r2SCAN+U run on CoTeO4 in #14 (remark: without LO-TO splitting) finished: highest-frequency Γ mode without LO–TO splitting = 754 1/cm
r2SCAN run on Ga2TaNb3O12 in #65 (remark: without LO-TO splitting) finished: highest-frequency Γ mode without LO–TO splitting = 855 1/cm
r2SCAN+rVV10 run on Cs2SnSbH in #11 (remark: without LO-TO splitting) finished: highest-frequency Γ mode without LO–TO splitting = 1454 1/cm
r2SCAN run on Cu2(AsO4)Cl in #11 (remark: without LO-TO splitting) finished: highest-frequency Γ mode without LO–TO splitting = 934 1/cm
PET-MAD-S 1.6 (machine-learned potential) run on Ba4N2HI in #166 (remark: without LO-TO splitting) finished: highest-frequency Γ mode without LO–TO splitting = 729 1/cm
PBEsol run on CaMnSn in P4/nmm (remark: not the ground state; without LO-TO splitting) finished: highest-frequency Γ mode without LO–TO splitting = 208 1/cm
r2SCAN run on KCuGaF6 in #14 (remark: without LO-TO splitting) finished: highest-frequency Γ mode without LO–TO splitting = 601 1/cm
MACE-MPA-0+D3(BJ) (machine-learned potential) run on BaBi2O4 in #12, pressurized to 4.5 GPa (remark: without LO-TO splitting) finished: highest-frequency Γ mode without LO–TO splitting = 645 1/cm
PBEsol run on LaCoSi in #129, in the YCoSi lattice (remark: without LO-TO splitting) finished: highest-frequency Γ mode without LO–TO splitting = 399 1/cm
r2SCAN+D3(BJ) run on NO2 in #204, pressurized to 2 GPa (remark: without LO-TO splitting) finished: highest-frequency Γ mode without LO–TO splitting = 1810 1/cm; vs lab value: NO2 (Im-3) at ambient pressure: highest zone-centre phonon = 1724 cm⁻¹ (Raman)
PBEsol run on Mg2Zn5Te7 in #160 (remark: without LO-TO splitting) finished: highest-frequency Γ mode without LO–TO splitting = 292 1/cm
Stillinger-Weber (force field) run on Cd4Zn2Se2Te3S in #1, ε_biax = +1% in the (100) plane (remark: without LO-TO splitting) finished: highest-frequency Γ mode without LO–TO splitting = 391 1/cm
PBEsol run on Ru2CoCuAl2 in #123 (remark: without LO-TO splitting) finished: highest-frequency Γ mode without LO–TO splitting = 385 1/cm
GFN1-xTB (tight binding) run on 3R-MoSSe, pressurized to 2 GPa (remark: doubtful: it relaxed to a cell whose proportions differ from the given one's by over 8%; without LO-TO splitting) finished: highest-frequency Γ mode without LO–TO splitting = 366 1/cm; vs lab value: MoSSe (P3m1): highest zone-centre phonon = 442 cm⁻¹ (film, 1 layer, 10 K, Raman)
rVV10 run on C14H12N2O4 in #2, pressurized to 1.5 GPa (remark: without LO-TO splitting) finished: highest-frequency Γ mode without LO–TO splitting = 3165 1/cm
PBEsol run on TiAgAl2 in Fm-3m (remark: without LO-TO splitting) finished: highest-frequency Γ mode without LO–TO splitting = 294 1/cm
r2SCAN run on Rb4CdP2 in R-3m (remark: without LO-TO splitting) finished: highest-frequency Γ mode without LO–TO splitting = 341 1/cm
r2SCAN run on ZrPtSn in F-43m (remark: without LO-TO splitting) finished: highest-frequency Γ mode without LO–TO splitting = 191 1/cm
SevenNet-0 (machine-learned potential) run on TiIr3 in #221, in the TiNi3 lattice (remark: without LO-TO splitting) finished: highest-frequency Γ mode without LO–TO splitting = 314 1/cm
r2SCAN run on Lu11Y5O24 in C2 (remark: without LO-TO splitting) finished: highest-frequency Γ mode without LO–TO splitting = 607 1/cm
r2SCAN run on NaAlF4 in #63 (remark: without LO-TO splitting) finished: highest-frequency Γ mode without LO–TO splitting = 688 1/cm
r2SCAN run on TaNb3AsSb3 in #25 (remark: without LO-TO splitting) finished: highest-frequency Γ mode without LO–TO splitting = 243 1/cm
GAM run on NaGaH4 in #216 (remark: without LO-TO splitting) finished: highest-frequency Γ mode without LO–TO splitting = 1817 1/cm
HSE06 run on Ni3B in #167, in the Ni3C lattice (remark: without LO-TO splitting) finished: highest-frequency Γ mode without LO–TO splitting = 698 1/cm